cesium silver plutonium iodide (Cs₂AgPuI₆) (C2/m, No. 12) by r²SCAN+U => n(Cs 5p) per atom summed over filled states 6.0, centre of gravity of the occupied Cs 5p states with respect to the top of the valence band -8.06 eV, n(Ag 4d) per atom summed over filled states 9.9, centre of gravity of the occupied Ag 4d states with respect to the top of the valence band -2.77 eV, n(Pu 6d) per atom summed over filled states 2.1, n(Pu 5f) per atom summed over filled states 5.3
Au₂SiO₃ (C2/c, No. 15) by r²SCAN => net magnetization 0.00 μB per atom
BaSbF₅(101) (Pbcm, No. 57) by r²SCAN => surface energy per unit area 0.36 J/m^2
thallium bismuth selenide (TlBiSe₂) (R3̄m, No. 166) by r²SCAN+rVV10 shifted to the HSE06 gap => zero-frequency electronic refractive index 4.08, high-frequency dielectric constant 16.7, index of refraction at 589 nm 5.29, long-wavelength birefringence 0.087, birefringence (λ = 589 nm) 0.293, photon energy at which the direct absorption coefficient reaches 1 μm⁻¹ 0.99 eV
manganese vanadium oxide (Mn₂VO₄) (Cm, No. 8) by r²SCAN+U => dNN(V–O) 1.85 angstrom, dNN(Mn–O) 1.96 angstrom
tantalum cobalt carbide (Ta₃Co₃C) (Fd3̄m, No. 227) by r²SCAN => magnitude of ms(Co) with SOC 1.68 μ_B, total spin moment (SOC included) 4.36 μB per formula unit
Ba₅Ge₂N₆ (C2/c, No. 15) by r²SCAN shifted to the HSE06 gap => zero-frequency electronic refractive index 2.38, high-frequency dielectric constant 5.68, index of refraction at 589 nm 2.56, long-wavelength birefringence 0.034, birefringence (λ = 589 nm) 0.063, photon energy at which the direct absorption coefficient reaches 1 μm⁻¹ 2.59 eV
yttrium gallium nitride (YGaN₂) (P3₁21, No. 152) by PET-OMAD-S (machine-learned potential) => cell volume per atom 13.6 Å³/atom
PtSbSe (P2₁3, No. 198) by r²SCAN => imaginary part of the interband dielectric function at 3 eV 15, imaginary part of the interband dielectric function at 5 eV 9.3
Hf₄C₂SbP (P6̄m2, No. 187) by r²SCAN => Bader volume averaged over Hf sites 12.8 Å^3, Bader volume averaged over C sites 14.8 Å^3, Bader volume averaged over Sb sites 27.7 Å^3, Bader volume averaged over P sites 21.2 Å^3
chalcopyrite InAgSe₂ (I4̄2d, No. 122) by B3LYP => lattice parameter a 6.279 angstrom, c 12.107 angstrom; vs measured: a = 6.095, c = 11.69 Å (chalcopyrite, 298 K)
chromium iridium boride (Cr₃IrB₃) (Cmcm, No. 63) by r²SCAN => mean atoms-in-molecules (AIM) charge on Cr 0.92 e, mean atoms-in-molecules (AIM) charge on Ir -0.95 e, mean atoms-in-molecules (AIM) charge on B -0.61 e
Na2HgBr2I2 (P1) by GW (G₀W₀@r²SCAN) => computed band gap 4.74 eV
barium rhodium gold germanide (Ba₂RhAuGe) (P4/nmm, No. 129) by r²SCAN => intraband plasma frequency 1.65 eV, root mean square (RMS) electron velocity on the Fermi surface 2.05 ×10⁵ m/s, resistivity–mean free path product (ρλ) 41.6 ×10⁻¹⁶ Ω m², lowest plasma frequency ωp 1.43 eV, ωp,max 1.75 eV, ρλ product along the best axis 38.5 ×10⁻¹⁶ Ω m²
CdGeP₂ chalcopyrite, -1.5% uniaxial strain along [001] by GGA-PBEsol => cell volume per atom 22.0 Å³/atom; vs measured: unstrained CdGeP2 (I-42d): volume 22.15 Å³/atom (diffraction)
intermetallic Sr₃CaPt₂Pd (R3m, No. 160) by r²SCAN+SOC => formation energy -0.69 eV atom⁻¹